Simulation summary

Experimentally, LuAuSn (F-43m) has a volume of 23.58 Å³/atom (diffraction). Calculations on half-Heusler LuAuSn with GGA-PBE yield a volume of 24.6 Å³ per atom.
Calculations on Li₄H₃I (Pm-3m) with GGA-PBEsol (remark: doubtful) yield a hole mass (harmonic mean over directions) of 0.752 m_e.